- hexagonal CaAs$_{2}$O$_{6}$ (P6$_{3}$/mcm, No. 193): DFT-r2SCAN cell volume per atom 11.6 A^3/atom
- monoclinic Ba$_{4}$Ru$_{3}$PoO$_{12}$ (C2/m, No. 12): DFT-r2SCAN cell volume per atom 14.7 A^3/atom
- monoclinic MgPbSe$_{2}$ (C2/m, No. 12): DFT-PBEsol cell volume per atom 24.4 A^3/atom
- tetragonal ZrSnO$_{4}$ (I4$_{1}$md, No. 109): DFT (LDA) cell volume per atom 12.1 A^3/atom
- tetragonal YbGa$_{4}$ (I4/mmm, No. 139): DFT-r2SCAN cell volume per atom 19.4 A^3/atom; vs measured: volume 20.07 Å³/atom (diffraction)
- orthorhombic BaCu$_{3}$SbO$_{5}$ (P222$_{1}$, No. 17): DFT-r2SCAN cell volume per atom 14.7 A^3/atom
- tetragonal Sr$_{4}$Mg$_{3}$Ga (P4/mmm, No. 123): DFT-r2SCAN cell volume per atom 34.7 A^3/atom
- NaSrRhF6 (P312): AM05 cell volume per atom 15.3 A^3/atom
- hexagonal Li$_{5}$Si (P-62m, No. 189): MACE-MPA-0 (machine-learned potential) cell volume per atom 16.0 A^3/atom
- tetragonal BaGaAlSe$_{4}$ (P4/nbm, No. 125), under biaxial strain of -1.5% in the (001) plane: DFT-r2SCAN cell volume per atom 28.6 A^3/atom
- tetragonal Mg$_{4}$Sc$_{6}$HfZr (I4/mmm, No. 139): PET-MAD-S 1.6 (machine-learned potential) cell volume per atom 23.7 A^3/atom
- tetragonal InMoIr$_{2}$ (P4/mmm, No. 123): DFT-HSE06 cell volume per atom 15.5 A^3/atom
- BaAl4S7 (Pmn21): DFT-r2SCAN cell volume per atom 23.0 A^3/atom; vs measured: volume 22.61 Å³/atom (293 K, diffraction)
- orthorhombic ScGa$_{2}$AlN$_{4}$ (Cmmm, No. 65): mBEEF cell volume per atom 9.6 A^3/atom
- TaV2B4 (Immm): DFT-r2SCAN cell volume per atom 9.1 A^3/atom
- cubic Zn$_{3}$PdCu$_{4}$ (Im-3m, No. 229): PET-OMat-S (machine-learned potential) cell volume per atom 13.2 A^3/atom
- WC-type ZrSe: r²SCAN+rVV10 cell volume per atom 19.9 A^3/atom
- orthorhombic Sc$_{3}$CoAg$_{2}$ (Cmmm, No. 65), under biaxial strain of +2.4% in the (001) plane: r²SCAN+rVV10 cell volume per atom 18.4 A^3/atom
- Ir2Se2BrCl (Pmm2): r²SCAN+rVV10 cell volume per atom 22.1 A^3/atom
- tetragonal distrontium silicate (Sr$_{2}$SiO$_{4}$) (I4/mmm, No. 139): TM cell volume per atom 12.1 A^3/atom
- LaNbO4 (P2/c): SOGGA cell volume per atom 13.4 A^3/atom; vs measured: LaNbO4 (C2/c): volume 13.85 Å³/atom (diffraction)
- trigonal BaSn$_{2}$ (P-3m1, No. 164): DFT-PBEsol cell volume per atom 34.4 A^3/atom; vs measured: volume 34.65 Å³/atom (293 K, diffraction)
- cubic Hf$_{3}$TaP (Pm-3m, No. 221): DFT-PBEsol cell volume per atom 21.2 A^3/atom
- tetragonal Nb$_{2}$MnSi$_{2}$ (P4/mbm, No. 127): DFT-r2SCAN cell volume per atom 15.0 A^3/atom